Within r²SCAN+rVV10, Bi3Y10Sb3 (No. 189) is found to have a shear modulus of 39.6 GPa, a Young's modulus of 99.6 GPa, a Poisson ratio of 0.26, a density of 6.97 g/cm³, a hydrostatic bulk modulus of 67.6 GPa and a universal anisotropy index of 0.11. Ni2Ca3Si4O14 (No. 15) was studied in r²SCAN+U, where its elastic constant (C46) equals 3.0 GPa. MgY4S2 (No. 63) was studied in r²SCAN+rVV10, where its hydrostatic bulk modulus equals 63.8 GPa. La4Sb2PN2 (No. 12) was studied in r²SCAN+rVV10, where its wavelength (dip in reflectance) equals 620 nm and its reflectance (dip in reflectance) equals 25 %. iron platinum (FePt) (No. 221) was studied in SCAN (remark: not the ground state), where its net magnetic moment equals 1.81 μB per atom. Measurements on FePt (P4/mmm) find a net moment of 1.7 μB/atom. Within r²SCAN, AuPt2Y5 (No. 140) is found to have a states at the Fermi level per eV per atom of its element (Y 4d) of 1.02, a states at the Fermi level per eV per atom of its element (Pt 5d) of 0.13 and a states at the Fermi level per eV per atom of its element (Au 5d) of 0.089. Cd4MgO5 (No. 82) (-2.25% uniaxial strain along [001], other dimensions held) was studied in r²SCAN, where its lowest optical phonon at the zone centre (negative if imaginary) equals 76.99 cm⁻¹. Within r²SCAN+rVV10, RuRhBiO6 (No. 13) is found to have a net magnetic moment of 0.00 μB per atom.